[experimental] UB2 (C32, P6/mmm, 3 atoms per cell, U-rich): volume of the conventional unit cell = 33.91 Å³
[experimental] NaCl (cubic, Fm-3m, Z = 4): volume of the conventional unit cell = 179.4 Å³
[experimental] CeN (B1, Fm-3m, Z = 4): volume of the conventional unit cell = 128.3 Å³
[experimental] HoH9C5N2O8 (C2, Z = 2, 293 K, diffraction): volume of the conventional unit cell = 496.9 Å³
[experimental] IrAs3 (skutterudite, Im-3, 32 atoms per cell, 298 K): volume of the conventional unit cell = 607.1 Å³
[experimental] Na3HSe (cubic antiperovskite, Pm-3m, Z = 1, 300 K, synchrotron powder XRD): volume of the conventional unit cell = 94.76 Å³
[experimental] Tb2Pd2Pb (P4/mbm, Z = 2, diffraction): volume of the conventional unit cell = 221.5 Å³
[experimental] KH2AsO4 (tetragonal, phase I, I-42d, Z = 4, 293 K): volume of the conventional unit cell = 416.3 Å³